DFT results

According to r2SCAN+rVV10, wurtzite AlSb (P6_3mc) (temperature: 300) has a lattice thermal conductivity along the most conductive direction at room temperature (BTE, r2SCAN) of 46.32 W/(m K), a directionally averaged lattice thermal conductivity κ_l at room temperature for a monoisotopic composition (Peierls–Boltzmann equation, r2SCAN) of 47.24 W/(m K), a relative weight of four-phonon processes in the scattering of heat-conducting phonons at room temperature from r2SCAN with van der Waals interactions of 22 %, a phonon mean free path at 50% cumulative lattice thermal conductivity at room temperature (BTE, r2SCAN) of 270.1 nm, a lattice thermal conductivity along the a axis at room temperature from the Boltzmann transport equation with r2SCAN of 46.32 W/(m K) and a lattice thermal conductivity along the b axis at room temperature (BTE, r2SCAN) of 46.32 W/(m K). Experimentally, AlSb (F-43m) has a thermal conductivity of 0.57 W/(cm K) (300 K, lattice part).
At the r²SCAN level, SrY2O4 (Pnma) (temperature: 300) shows a lattice thermal conductivity along the most conductive direction at room temperature (BTE, r2SCAN) of 7.12 W/(m K), a directionally averaged lattice thermal conductivity κ_l at room temperature for a monoisotopic composition (Peierls–Boltzmann equation, r2SCAN) of 4.42 W/(m K), a Γ_4ph/Γ_total of heat-carrying phonons (r2SCAN, 300 K) of 11.06 %, a phonon mean free path at 50% cumulative lattice thermal conductivity at room temperature (BTE, r2SCAN) of 19.6 nm, a lattice thermal conductivity along the a axis at room temperature from the Boltzmann transport equation with r2SCAN of 3.22 W/(m K) and a lattice thermal conductivity along the b axis at room temperature (BTE, r2SCAN) of 7.12 W/(m K). When it is measured, the thermal conductivity is 7.6 W/(m K) (polycrystal, 99% dense, 300 K, laser flash with DSC heat capacity).
According to r2SCAN+rVV10, ordered Mg0.5Zn0.5Se (P-4m2) has a lattice thermal conductivity along the most conductive direction at room temperature (BTE, r2SCAN) of 15.88 W/(m K).
According to r2SCAN+rVV10, Cs2HgSnTe4 (I-42m) (temperature: 300) has a lattice thermal conductivity along the most conductive direction at room temperature (BTE, r2SCAN) of 0.90 W/(m K), a directionally averaged lattice thermal conductivity κ_l at room temperature for a monoisotopic composition (Peierls–Boltzmann equation, r2SCAN) of 0.63 W/(m K), a Γ_4ph/Γ_total of heat-carrying phonons at room temperature (r2SCAN, BTE) of 13.0 %, a phonon mean free path at 50% cumulative lattice thermal conductivity at room temperature (BTE, r2SCAN) of 14.0 nm, a lattice thermal conductivity along the a axis at room temperature from the Boltzmann transport equation with r2SCAN of 0.50 W/(m K) and a lattice thermal conductivity along the b axis at room temperature (BTE, r2SCAN) of 0.50 W/(m K).
According to r2SCAN+rVV10, rock-salt SrTe (Fm-3m) has a lattice thermal conductivity along the most conductive direction at room temperature (BTE, r2SCAN) of 11.19 W/(m K).
According to r²SCAN, MgSiO3 post-perovskite (Cmcm) has a lattice thermal conductivity along the most conductive direction at room temperature (BTE, r2SCAN) of 25.45 W/(m K).
At the r²SCAN level, CuInSiS4 (I-4) (temperature: 300) shows a lattice thermal conductivity along the most conductive direction at room temperature (BTE, r2SCAN) of 9.55 W/(m K), a directionally averaged lattice thermal conductivity κ_l at room temperature for a monoisotopic composition (Peierls–Boltzmann equation, r2SCAN) of 7.77 W/(m K), a Γ_4ph/Γ_total of heat-carrying phonons at room temperature (r2SCAN, BTE) of 16.7 %, a phonon mean free path at 50% cumulative lattice thermal conductivity at room temperature (BTE, r2SCAN) of 145.6 nm, a lattice thermal conductivity along the a axis at room temperature from the Boltzmann transport equation with r2SCAN of 6.80 W/(m K) and a lattice thermal conductivity along the b axis at room temperature (BTE, r2SCAN) of 6.80 W/(m K).
At the r2SCAN+rVV10 level, SrCu2GeS4 (P3_221) shows a lattice thermal conductivity along the most conductive direction at room temperature (BTE, r2SCAN) of 1.96 W/(m K).
At the r²SCAN level, Cu2ZnSiTe2S2 (C2) shows a lattice thermal conductivity along the most conductive direction at room temperature (BTE, r2SCAN) of 6.06 W/(m K).
At the r²SCAN level, RaTaNbSe4 (Pbcm) (temperature: 300) shows a lattice thermal conductivity along the most conductive direction at room temperature (BTE, r2SCAN) of 3.66 W/(m K), a directionally averaged lattice thermal conductivity κ_l at room temperature for a monoisotopic composition (Peierls–Boltzmann equation, r2SCAN) of 2.94 W/(m K), a Γ_4ph/Γ_total of heat-carrying phonons at room temperature (r2SCAN, BTE) of 4.3 %, a phonon mean free path at 50% cumulative lattice thermal conductivity at room temperature (BTE, r2SCAN) of 42.8 nm, a lattice thermal conductivity along the a axis at room temperature from the Boltzmann transport equation with r2SCAN of 3.66 W/(m K) and a lattice thermal conductivity along the b axis at room temperature (BTE, r2SCAN) of 1.76 W/(m K).
At the r2SCAN+rVV10 level, Bi4O7 (P-1) shows a lattice thermal conductivity along the most conductive direction at room temperature (BTE, r2SCAN) of 1.65 W/(m K).
At the r2SCAN+rVV10 level, BaSrMgP2 (Cmc2_1) (temperature: 300) shows a lattice thermal conductivity along the most conductive direction at room temperature (BTE, r2SCAN) of 4.37 W/(m K), a directionally averaged lattice thermal conductivity κ_l at room temperature for a monoisotopic composition (Peierls–Boltzmann equation, r2SCAN) of 3.31 W/(m K), a Γ_4ph/Γ_total of heat-carrying phonons at room temperature (r2SCAN, BTE) of 4.1 %, a phonon mean free path at 50% cumulative lattice thermal conductivity at room temperature (BTE, r2SCAN) of 44.0 nm, a lattice thermal conductivity along the a axis at room temperature from the Boltzmann transport equation with r2SCAN of 4.37 W/(m K) and a lattice thermal conductivity along the b axis at room temperature (BTE, r2SCAN) of 2.38 W/(m K).
According to r²SCAN, SiB4O8 (C2) (temperature: 300) has a lattice thermal conductivity along the most conductive direction at room temperature (BTE, r2SCAN) of 61.13 W/(m K), a directionally averaged lattice thermal conductivity κ_l at room temperature for a monoisotopic composition (Peierls–Boltzmann equation, r2SCAN) of 54.99 W/(m K), a Γ_4ph/Γ_total of heat-carrying phonons at room temperature (r2SCAN, BTE) of 3.4 %, a phonon mean free path at 50% cumulative lattice thermal conductivity at room temperature (BTE, r2SCAN) of 260.1 nm, a lattice thermal conductivity along the a axis at room temperature from the Boltzmann transport equation with r2SCAN of 60.81 W/(m K) and a lattice thermal conductivity along the b axis at room temperature (BTE, r2SCAN) of 48.46 W/(m K).
At the r²SCAN level, Rb2CuAl3Te6 (C2/c) (temperature: 300) shows a lattice thermal conductivity along the most conductive direction at room temperature (BTE, r2SCAN) of 0.58 W/(m K), a directionally averaged lattice thermal conductivity κ_l at room temperature for a monoisotopic composition (Peierls–Boltzmann equation, r2SCAN) of 0.46 W/(m K), a Γ_4ph/Γ_total of heat-carrying phonons at room temperature (r2SCAN, BTE) of 25.6 %, a phonon mean free path at 50% cumulative lattice thermal conductivity at room temperature (BTE, r2SCAN) of 4.3 nm, a lattice thermal conductivity along the a axis at room temperature from the Boltzmann transport equation with r2SCAN of 0.58 W/(m K) and a lattice thermal conductivity along the b axis at room temperature (BTE, r2SCAN) of 0.50 W/(m K).
According to r²SCAN, scheelite-type SrMoO4 (I41/a) has a lattice thermal conductivity along the most conductive direction at room temperature (BTE, r2SCAN) of 3.89 W/(m K).
According to r2SCAN+rVV10, Mg2CdS3 (Cmc21) (temperature: 300) has a lattice thermal conductivity along the most conductive direction at room temperature (BTE, r2SCAN) of 9.39 W/(m K), a directionally averaged lattice thermal conductivity κ_l at room temperature for a monoisotopic composition (Peierls–Boltzmann equation, r2SCAN) of 8.46 W/(m K), a Γ_4ph/Γ_total of heat-carrying phonons at room temperature (r2SCAN, BTE) of 11.3 %, a phonon mean free path at 50% cumulative lattice thermal conductivity at room temperature (BTE, r2SCAN) of 199.8 nm, a lattice thermal conductivity along the a axis at room temperature from the Boltzmann transport equation with r2SCAN of 7.55 W/(m K) and a lattice thermal conductivity along the b axis at room temperature (BTE, r2SCAN) of 7.86 W/(m K).
At the r2SCAN+rVV10 level, Ra4Bi2O (I4mm) shows a lattice thermal conductivity along the most conductive direction at room temperature (BTE, r2SCAN) of 1.07 W/(m K).
At the r²SCAN level, Sc3GaO6 (R-3) shows a lattice thermal conductivity along the most conductive direction at room temperature (BTE, r2SCAN) of 13.08 W/(m K).
At the r²SCAN level, ordered ZnSe0.8S0.2 (I-4) (temperature: 300, grain: 20) shows a lattice thermal conductivity along the most conductive direction at room temperature (BTE, r2SCAN) of 16.94 W/(m K), a directionally averaged lattice thermal conductivity κ_l at room temperature for a monoisotopic composition (Peierls–Boltzmann equation, r2SCAN) of 17.17 W/(m K), a Γ_4ph/Γ_total of heat-carrying phonons at room temperature (r2SCAN, BTE) of 12.7 %, a phonon mean free path at 50% cumulative lattice thermal conductivity at room temperature (BTE, r2SCAN) of 276.8 nm, a lattice thermal conductivity along the a axis at room temperature from the Boltzmann transport equation with r2SCAN of 16.94 W/(m K) and a lattice thermal conductivity along the b axis at room temperature (BTE, r2SCAN) of 16.94 W/(m K).
At the r²SCAN level, Nd2MgSnO6 (P2_1/c) shows a lattice thermal conductivity along the most conductive direction at room temperature (BTE, r2SCAN) of 5.43 W/(m K).
At the r2SCAN+rVV10 level, InSnGeAs (R3m) (temperature: 300) (remark: without scattering by electrons) shows a lattice thermal conductivity along the most conductive direction at room temperature (BTE, r2SCAN) of 24.36 W/(m K), a directionally averaged lattice thermal conductivity κ_l at room temperature for a monoisotopic composition (Peierls–Boltzmann equation, r2SCAN) of 24.92 W/(m K), a lattice thermal conductivity along the a axis at room temperature from the Boltzmann transport equation with r2SCAN of 23.98 W/(m K), a lattice thermal conductivity along the b axis at room temperature (BTE, r2SCAN) of 23.98 W/(m K) and a lattice thermal conductivity κ_L in the c direction at room temperature from the phonon BTE with the r2SCAN functional of 24.36 W/(m K).
According to r²SCAN, ordered BeSnAs1.5P0.5 (C2) has a lattice thermal conductivity along the most conductive direction at room temperature (BTE, r2SCAN) of 24.91 W/(m K).
At the r2SCAN+rVV10 level, Cs4Pb3Ge (P-43n) (temperature: 300) shows a lattice thermal conductivity along the most conductive direction at room temperature (BTE, r2SCAN) of 0.23 W/(m K), a directionally averaged lattice thermal conductivity κ_l at room temperature for a monoisotopic composition (Peierls–Boltzmann equation, r2SCAN) of 0.23 W/(m K), a Γ_4ph/Γ_total of heat-carrying phonons at room temperature (r2SCAN, BTE) of 8.8 %, a phonon mean free path at 50% cumulative lattice thermal conductivity at room temperature (BTE, r2SCAN) of 26.6 nm, a lattice thermal conductivity along the a axis at room temperature from the Boltzmann transport equation with r2SCAN of 0.23 W/(m K) and a lattice thermal conductivity along the b axis at room temperature (BTE, r2SCAN) of 0.23 W/(m K).
At the r2SCAN+rVV10 level, Be5Se4S (I-4) (temperature: 300) shows a lattice thermal conductivity along the most conductive direction at room temperature (BTE, r2SCAN) of 57.80 W/(m K), a directionally averaged lattice thermal conductivity κ_l at room temperature for a monoisotopic composition (Peierls–Boltzmann equation, r2SCAN) of 79.88 W/(m K), a Γ_4ph/Γ_total of heat-carrying phonons at room temperature (r2SCAN, BTE) of 4.3 %, a phonon mean free path at 50% cumulative lattice thermal conductivity at room temperature (BTE, r2SCAN) of 271.7 nm, a lattice thermal conductivity along the a axis at room temperature from the Boltzmann transport equation with r2SCAN of 56.29 W/(m K) and a lattice thermal conductivity along the b axis at room temperature (BTE, r2SCAN) of 56.29 W/(m K).
At the r2SCAN+rVV10 level, ScSbTe3 (P3m1) (temperature: 300) shows a lattice thermal conductivity along the most conductive direction at room temperature (BTE, r2SCAN) of 3.79 W/(m K), a directionally averaged lattice thermal conductivity κ_l at room temperature for a monoisotopic composition (Peierls–Boltzmann equation, r2SCAN) of 2.81 W/(m K), a Γ_4ph/Γ_total of heat-carrying phonons at room temperature (r2SCAN, BTE) of 7.0 %, a phonon mean free path at 50% cumulative lattice thermal conductivity at room temperature (BTE, r2SCAN) of 32.0 nm, a lattice thermal conductivity along the a axis at room temperature from the Boltzmann transport equation with r2SCAN of 3.79 W/(m K) and a lattice thermal conductivity along the b axis at room temperature (BTE, r2SCAN) of 3.79 W/(m K).
At the r2SCAN+rVV10 level, Zn2Sn3Te5 (R3m) (temperature: 300) shows a lattice thermal conductivity along the most conductive direction at room temperature (BTE, r2SCAN) of 2.16 W/(m K), a directionally averaged lattice thermal conductivity κ_l at room temperature for a monoisotopic composition (Peierls–Boltzmann equation, r2SCAN) of 1.76 W/(m K), a Γ_4ph/Γ_total of heat-carrying phonons at room temperature (r2SCAN, BTE) of 12.2 %, a phonon mean free path at 50% cumulative lattice thermal conductivity at room temperature (BTE, r2SCAN) of 17.2 nm, a lattice thermal conductivity along the a axis at room temperature from the Boltzmann transport equation with r2SCAN of 2.16 W/(m K) and a lattice thermal conductivity along the b axis at room temperature (BTE, r2SCAN) of 2.16 W/(m K).
According to r2SCAN+rVV10, In2AlSb3 (I-4m2) has a lattice thermal conductivity along the most conductive direction at room temperature (BTE, r2SCAN) of 13.62 W/(m K).
At the r2SCAN+rVV10 level, BaSn2 (P-3m1) (temperature: 300) (remark: without scattering by electrons; metallic, and in good metals electrons carry most of the heat; the lattice part leaves out scattering by electrons, so may be too high) shows a lattice thermal conductivity along the most conductive direction at room temperature (BTE, r2SCAN) of 9.78 W/(m K), a directionally averaged lattice thermal conductivity κ_l at room temperature for a monoisotopic composition (Peierls–Boltzmann equation, r2SCAN) of 9.43 W/(m K), a lattice thermal conductivity along the a axis at room temperature from the Boltzmann transport equation with r2SCAN of 9.78 W/(m K), a lattice thermal conductivity along the b axis at room temperature (BTE, r2SCAN) of 9.78 W/(m K) and a lattice thermal conductivity κ_L in the c direction at room temperature from the phonon BTE with the r2SCAN functional of 8.28 W/(m K).
At the r²SCAN level, BaSF (C2/m) shows a lattice thermal conductivity along the most conductive direction at room temperature (BTE, r2SCAN) of 3.16 W/(m K).
At the r2SCAN+rVV10 level, Na2Sr3P4 (P2_1/c) shows a lattice thermal conductivity along the most conductive direction at room temperature (BTE, r2SCAN) of 2.38 W/(m K).
According to r2SCAN+rVV10, Al2Si4O10(O2) (P-1) has a lattice thermal conductivity along the most conductive direction at room temperature (BTE, r2SCAN) of 30.81 W/(m K).
According to r²SCAN, La2Be2O5 (C2/c) has a lattice thermal conductivity along the most conductive direction at room temperature (BTE, r2SCAN) of 3.02 W/(m K).